Rh2CuInB in P4/mmm; r2SCAN; Rh 4d electron count per atom (filled states) 8.3; mean energy of the filled rhodium 4d states measured from the Fermi level -2.96 eV; Cu 3d electron count per atom (filled states) 9.7; mean energy of the filled copper 3d states measured from the Fermi level -3.53 eV; In 5s electron count per atom (filled states) 1.1; mean energy of the filled indium 5s states measured from the Fermi level -6.76 eV
SnGaBaH in No. 156, (11-20) slab, 11.3 Å thick film; r2SCAN; theoretical E_gap 0.56 eV
Bi2O2Se(103) covered by NiAl(110); r²SCAN+rVV10 (remark: this method failed a lab check: work of separation); work of separation (WoS) 1.17 J m-2
Ga2Ni8Sb in No. 12; r2SCAN; separation of the closest pair of atoms 2.410 Å
half-Heusler IrMnSb in No. 216; r2SCAN; Sb 5p electron count per atom (filled states) 3.5; mean energy of the filled antimony 5p states measured from the Fermi level -4.10 eV
Ni15VGe4 in No. 123; r2SCAN; volume-normalised absorption cross-section of a small spherical particle in water over 400–700 nm 14 μm²/μm³; volume-normalised absorption cross-section of a small spherical particle in water over 700–1350 nm 2.3 μm²/μm³
rutile SnO2 in P42/mnm; SCAN; volume 12.1 Å³/atom; vs measured: volume 11.92 Å³/atom (diffraction)
CsScH2P2O8 in No. 14; r2SCAN; cesium electric field gradient (Vzz) 6.98 ×10²¹ V/m²; EFG asymmetry parameter η at the Cs site 0.38; Cs NQCC (absolute value) 0.579 MHz; frequency of the uppermost Cs NQR line 0.122 MHz; scandium electric field gradient (Vzz) 1.15 ×10²¹ V/m²; EFG asymmetry parameter η at the Sc site 0.96
K2VI3F in Immm; r²SCAN+D3(BJ)-ATM; volume 31.4 Å³/atom
Zn4AuAg2 in No. 65; r2SCAN; imaginary part of the dielectric constant due to interband transitions at 0.5 eV 70; imaginary part of the dielectric constant due to interband transitions at 0.75 eV 49; imaginary part of the dielectric constant due to interband transitions at 1 eV 42; imaginary part of the dielectric constant due to interband transitions at 1.25 eV 31; imaginary part of the dielectric constant due to interband transitions at 1.5 eV 25; imaginary part of the dielectric constant due to interband transitions at 2 eV 11
D019 GaFe3 in No. 194; r2SCAN; net magnetic moment μ 1.84 μB/atom
IrY3Si2 in No. 62; r2SCAN; Y 4d partial density of states at the Fermi level per eV per Y atom 0.52; Ir 5d partial density of states at the Fermi level per eV per Ir atom 0.40; Si 3p partial density of states at the Fermi level per eV per Si atom 0.33
Pd7Te4 in P21212; r2SCAN; NN Pd–Te separation 2.57 Å
Pm-3n Nb3Pt(110) on C2/c LiTa3O8(110); r²SCAN+rVV10; shortest distance across the interface 2.08 Å; interfacial dipole energy -1.15 eV
Fe2Te4O11 in No. 14; r²SCAN+U; TN 22 K; mean-field transition temperature TMF 62 K; TCW -83 K; bandwidth of the spin-wave dispersion 7.2 meV; maximum magnon propagation speed 2.1 km/s; magnon velocity (minimum) 0.76 km/s
Al2O3, O diffusion via vacancies, θ-phase, 2+ charge state; RPA+ on r²SCAN's orbitals (remark: not checked against measurements); migration barrier for the third-shortest hop (2.70 Å) 2.73 eV
Ni3GeS4 in C2; r2SCAN; E_hull 54 meV atom⁻¹; E_coh 4.11 eV/atom; density 4.58 g/cm³
AlInZnO4 in No. 63; HSE06; theoretical E_gap 3.33 eV
2H-WSe2, pressurized to 1.5 GPa; r²SCAN+D3(BJ); lattice parameter a 3.284 Å; c-axis length 12.81 Å; density 9.492 g/cm³; mean NN distance 2.525 Å; distance from selenium to the closest atom in its first coordination shell 2.525 Å; largest Se–ligand distance in the first coordination shell 2.525 Å; vs measured: WSe2 (2H, P63/mmc) at ambient pressure: a = 3.286 Å; WSe2 (hexagonal, P63/mmc) at ambient pressure: density 9 g/cm³
a-(Al2O3)0.252(Ta2O5)0.211(HfO2)0.374(La2O3)0.163; r²SCAN+rVV10 (remark: a learned potential made the glass; this method failed its lab check; its conductivities tend to be low); κAF(600 K) 0.886 W/m-K
SrCu2Sb2O4Se2 in I4/mmm; r²SCAN+rVV10; O 2p electron count per atom (filled states) 5.1; mean energy of the filled oxygen 2p states measured from the Fermi level -2.95 eV; Se 4p electron count per atom (filled states) 4.6; mean energy of the filled selenium 4p states measured from the Fermi level -3.15 eV
Ga3ZnY4 in No. 25; r2SCAN; C44 42.3 GPa; C55 49.0 GPa; C66 71.2 GPa
FeCr2N in No. 194; LDA; volume 9.2 Å³/atom
Al2InP3 in No. 9, small hole polaron; r2SCAN (remark: no self-trapped carrier was found); EST 0.00 eV